Task: estimate the OFR2 result for GeSi7 (P3m1) (ε_biax = -0.5% in the (10-10) plane).
Answer: volume per atom 20.1 Å^3/atom

Task: estimate the r2SCAN+rVV10 result for L12 ScRh3(100) on top of cubic TiPtGe(100) (remark: this method failed a lab check: work of separation).
Answer: interfacial work of separation 4.02 J/m²

Q: What does r2SCAN give for SrIr4Si3 (P4/mmm)?
A: The density is 11.78 g/cm^3, the signed distance to the hull of all other phases (positive above) is 28 meV per atom, the atomization energy per atom is 6.34 eV per atom and the D(E_F) is 0.35 per eV per atom.

Task: estimate the HSE06 result for F on O's site next to N on O's site in anatase TiO2 (I41/amd) (remark: F_O–N_O(+6) has rearranged away from the named sites; F_O–N_O(+6) may not be converged).
Answer: magnetic moment (q = +6) 0 μB

Q: What does r2SCAN+rVV10 give for Sc5SiTe5 (C2/m)?
A: The optical absorption per unit volume of a small spherical particle in water between 400 and 700 nm is 13 μm²/μm³ and the optical absorption per unit volume of a small spherical particle in water between 700 and 1350 nm is 4.3 μm²/μm³.

Q: What does r2SCAN give for CaAu4Si2 (Cmmm)?
A: The electric field gradient V_zz at Ca is -1.06 ×10²¹ V/m², the electric field gradient asymmetry η at the calcium nucleus is 0.63, the magnitude of the Ca quadrupole coupling constant is 1.05 MHz, the highest Ca NQR frequency is 0.215 MHz and the electric field gradient asymmetry η at the silicon nucleus is 0.05.

Q: What does r2SCAN give for the Al(2p) photoemission peak of Ag2GaAlO4 (P-3m1) (reference: aluminium, in space group 225)?
A: The BE relative to the VBM is 72.82 eV, the shift in binding energy is 0.12 eV, the initial-state contribution to the binding energy shift is -1.84 eV and the final-state contribution to the core-level shift is 1.96 eV.

Task: estimate the r2SCAN result for HfZrPd2Au2In2 (P-4m2).
Answer: color coordinate L* 72, a* coordinate in CIELAB color space 1, CIE 1976 b* coordinate 2 and colour coordinate C* (CIELAB) 2

Q: What does r2SCAN give for Ca3Au3Ge (C2/m)?
A: The density of states at the Fermi level with spin-orbit coupling is 0.44 per eV per atom.

Q: What does HSE12s give for WMoSi2 (P4mm)?
A: The DOS within ~0.4 eV of E_F is 0.262 states/eV per atom.

Q: What does HSE06 give for Se(As) in CuGa2AsSe2 (I-4m2)?
A: The transition level ε(+/0) measured from the VBM is 0.89 eV and the transition level ε(+/0) measured down from the CBM is 0.00 eV.

Task: estimate the r2SCAN result for SrLa2Fe6Si6 (I4/mmm).
Answer: net magnetic moment μ 0.00 μB per atom

Q: What does PBEsol give for Na2Li2ZrO4 (C2/m)?
A: The min. optical phonon freq. at Γ (imag. as negative) is 147.2 cm-1, the ⟨ε_∞⟩ is 3.312 and the n_avg (long-wavelength limit, mean over directions) is 1.820.

Task: estimate the r2SCAN result for nickel subsulfide (Ni3S2) (Cmcm).
Answer: E_f -0.29 eV per atom
In the lab, Ni3S2 (R32) shows a formation enthalpy of -216 kJ/mol (298.15 K, high-temperature oxide-melt solution calorimetry).

Task: estimate the r2SCAN with HSE06 band edges result for Sr(Ag) in Ag10Si4O13 (P-1) (lattice site 2i, frac. coords [0.21, 0.17, 0.56]).
Answer: transition level ε(+/0) measured from the VBM 1.58 eV and transition level ε(+/0) measured down from the CBM 0.05 eV

Task: estimate the r2SCAN+U result for FeSc(AsO4)2 (I-4m2) (temp. 300 K).
Answer: κ_L ∥ a (within one 100 nm grain) 2.8 W/mK, lattice thermal conductivity κ_L of an individual 100 nm crystallite along the b axis 2.8 W/mK and lattice thermal conductivity along the c axis within a single 100 nm grain 3.1 W/mK

Task: estimate the EAM (force field) result for PtAu5 (C2/m) (at 8 GPa).
Answer: min. optical phonon freq. at Γ (imag. as negative) 55.53 cm-1

Q: What does r2SCAN+U give for SrCa7V6O14 (R-3)?
A: The largest atom-resolved magnetic moment is 2.24 μB, the magnetization is 0.00 T and the energy advantage of parallel spin alignment over the best alternative arrangement is -102 meV per magnetic atom.

Q: What does r2SCAN give for a (011) slab of Hf2TiIr2In3 (Amm2) (outermost layer half a plane of HfIn, subsurface In)?
A: The WF is 4.27 eV.

Q: What does r2SCAN + SOC give for Fr2KTlCl6 (Fm-3m)?
A: The SOC-induced valence-band spin splitting is 0.00 meV, the VB spin-splitting coefficient α is 0.00 eV Å, the spin splitting Δ_CB is 0.00 meV and the spin-splitting coefficient α for conduction electrons is 0.00 eV Å.

Q: What does r2SCAN+rVV10 give for Ni2AsTe2 (P6_3/mmc)?
A: The number of 5s electrons per tellurium atom in filled states is 1.9, the normalized first moment of the occupied Te 5s projected density of states about E_F is -11.68 eV, the number of 5p electrons per tellurium atom in filled states is 4.2 and the normalized first moment of the occupied Te 5p projected density of states about E_F is -3.46 eV.

Q: What does r2SCAN give for a (10-14) slab of Y4TiN4 (R-3m)?
A: The surface energy per unit area is 1.24 J/m².

Q: What does r2SCAN give for Ti2Pd3Au4 (C2/m)?
A: The optical dielectric constant (real part, 633 nm) is 11 and the imaginary part of the relative permittivity at 633 nm is 27.

Task: estimate the r2SCAN result for Zr3Rh5Si2 (P4/mbm).
Answer: imaginary part of the interband dielectric function at 3 eV 17 and imaginary part of the interband dielectric function at 5 eV 11